Computed values

## CaAgF4 in I4/mcm
DFT (r2SCAN) results
C11: 119 GPa
C12: 55.8 GPa
C13: 58.0 GPa
C33: 150 GPa
C44: 34.6 GPa
C66: 35.2 GPa

## Bi₃O₃(AsO₄) in R3m, No. 160
DFT (r2SCAN) results
calculated volume deformation potential of the minimum direct band gap: 1.28 eV
bulk modulus: 46.2 GPa

## Y2CoPt in Pmc21
DFT (r2SCAN) results
nearest-neighbour bond length d(Co–Pt): 2.59 Å
nearest-neighbour bond length d(Y–Co): 2.93 Å
nearest-neighbour bond length d(Y–Pt): 2.94 Å

## Be₄Si₃P₂Se₃ in P4̄m2, No. 115, temperature: 300, grain: 20
Boltzmann equation in r2SCAN results
lattice thermal conductivity (κ_xx + κ_yy + κ_zz)/3 at 300 K (r2SCAN, BTE): 54.25 W m⁻¹ K⁻¹
minimum principal component of κ_ph(300 K) from the BTE at the r²SCAN level: 30.53 W m⁻¹ K⁻¹
ratio of maximum to minimum directional lattice thermal conductivity at 300 K from the Boltzmann transport equation with the r2SCAN functional: 2.17
mean relative phonon linewidth at 300 K (BTE, r2SCAN): 0.25 %
proportion of κ_L due to wave-like phonon tunnelling at 300 K (Boltzmann equation, r2SCAN): 0.28 %
average lattice thermal conductivity at 300 K for a grain size of 20 nm (r2SCAN): 8.81 W m⁻¹ K⁻¹

## PbAu2F8 in I422
DFT (r2SCAN) results
electron effective mass in the ab plane: 3.0 m0
electron m* (∥ c): 1.1 m0

## Zn₂AuInO₄ in P6̄m2, No. 187
DFT (r2SCAN) results
B_0: 145 GPa

## ZrRuTe in F-43m, temperature: 900, bands: hse06, carriers: holes, doping: 19
strained cells' levels (r2SCAN, without spin-orbit coupling) results
hole deformation potential: 1.3 eV

## LiMgTi2TaC2O3 in R3m
r2SCAN with the coupling to phonons results
electronic specific heat coefficient γ calculated with r2SCAN: 4.69 mJ/(mol K²)

## NaCl-type hafnium monocarbide
rev-vdW-DF2 results
C33: 534 GPa
C44: 171 GPa
C66: 171 GPa
experimental value: C44 180 GPa

## ZnBeTe₂ in Pmn2₁, No. 31, native Be interstitial, at the defect's most favorable μ limit
r2SCAN+rVV10 with HSE06 band edges results
remark: further charges may be stable
E_form at the VBM (q = +2): 1.05 eV
E_form at the VBM (q = -2): 7.42 eV

## ordered LaNi₂In₀.₅Ga₀.₅ in P3̄m1, No. 164
DFT (r2SCAN) results
orbital-resolved DOS at E_F for La 5d (eV⁻¹ per La atom): 0.63
orbital-resolved DOS at E_F for La 4f (eV⁻¹ per La atom): 0.089
orbital-resolved DOS at E_F for Ni 3d (eV⁻¹ per Ni atom): 0.49
orbital-resolved DOS at E_F for In 5s (eV⁻¹ per In atom): 0.034
orbital-resolved DOS at E_F for In 5p (eV⁻¹ per In atom): 0.62
orbital-resolved DOS at E_F for Ga 4s (eV⁻¹ per Ga atom): 0.030

## PdPt₂Te₃Se₃ in R3, No. 146
DFT-LDA results
N(E) within ~0.2 eV of E_F: 0.406 states/eV per atom

## SrCaSb in I4/mmm, No. 139, holes
r2SCAN + spin-orbit coupling results
remark: The undoped crystal's own electrons and holes change the coefficient by 10 μV/K or more up to 10¹⁸ per cm³ at 300 K, up to 10²⁰ at 600 K and up to 10²¹ at 900 K, and the second set's often at heavier doping and lower temperature too. Those values, of which some even have their sign reversed, hang on the gap, and on giving electrons and holes the same relaxation time. r2SCAN usually makes a gap too narrow
thermopower at 600 K for a doping level of 1e+18 cm⁻³: -225 μV K⁻¹
thermopower at 600 K for a doping level of 1e+19 cm⁻³: -138 μV K⁻¹
thermopower at 600 K for a doping level of 1e+20 cm⁻³: 258 μV K⁻¹
thermopower at 600 K for a doping level of 1e+21 cm⁻³: 118 μV K⁻¹

## Zn₃In₂O₆ in P1, No. 1
DFT (r2SCAN) results
B_0: 148 GPa

## Rb2ZnAsH in P21/m
r2SCAN+rVV10 results
unsigned quadrupole coupling constant (QCC) of As: 47.2 MHz
highest nuclear quadrupole resonance frequency of arsenic: 24.1 MHz
EFG V_zz (H): 0.58 ×10²¹ V/m²
asymmetry parameter η of the H EFG tensor: 0.11
unsigned quadrupole coupling constant (QCC) of H: 0.040 MHz
highest nuclear quadrupole resonance frequency of hydrogen: 0.031 MHz

## Ti₂CoIr₂AuAl₂ in P4̄m2, No. 115
DFT (r2SCAN) results
reflectance at a wavelength of 450 nm: 48 %
reflectance at a wavelength of 550 nm: 43 %
reflectance at a wavelength of 633 nm: 46 %
reflectance at a wavelength of 650 nm: 47 %

## non-crystalline SiO₂, substitutional Os impurity at the Si site
hybrid DFT (HSE06) results
remark: this method missed its lab check; a learned potential made the glass; HSE06 spreads holes too much in silica; often inside a band
σ[ε_vert(+1→+2) − E_VBM] over sites: 0.17 eV
σ[ε_vert(-1→-2) − E_VBM] over sites: 0.14 eV

## manganese monogermanide in P6/mmm, No. 191
DFT (PBEsol) results
magnetic moment: 0.9 Bohr magnetons per atom
experimental value: MnGe (cubic B20 (FeSi type), P213): saturation moment per atom 1 μB (ceramic, high-field magnetisation)

## Rb2NaTcF6 in I4/mmm
hybrid DFT (HSE06) results
calculated smallest direct gap: 2.67 eV

## spinel Y₂ZnSe₄, holes
HSE06 + spin-orbit coupling results
peak thermoelectric power factor per relaxation time at 300 K: 6.0 ×10¹⁰ W/(m K² s)
peak thermoelectric power factor per relaxation time at 600 K: 16 ×10¹⁰ W/(m K² s)
peak thermoelectric power factor per relaxation time at 900 K: 28 ×10¹⁰ W/(m K² s)

## Hf₂NbCN in R3m, No. 160
PET-MAD-S 1.6 (machine-learned potential) results
volume: 14 Å^3/atom

## RbV2Br6 in C2/m
r2SCAN+U+rVV10 results
vanadium site moment: 2.26 μB

## Ta5Nb in Cmmm
DFT (r2SCAN) results
L* value: 69
CIE a*: 10
b* coordinate in CIELAB colour space: -4
chroma C*: 10

## Sc₂Pt₃Si₂ in Pbam, No. 55, conduction electrons
HSE06 + spin-orbit coupling results
thermopower at 900 K for a doping level of 1e+18 cm⁻³: 21 μV K⁻¹
thermopower at 900 K for a doping level of 1e+19 cm⁻³: 21 μV K⁻¹
thermopower at 900 K for a doping level of 1e+20 cm⁻³: 19 μV K⁻¹
thermopower at 900 K for a doping level of 1e+21 cm⁻³: -9 μV K⁻¹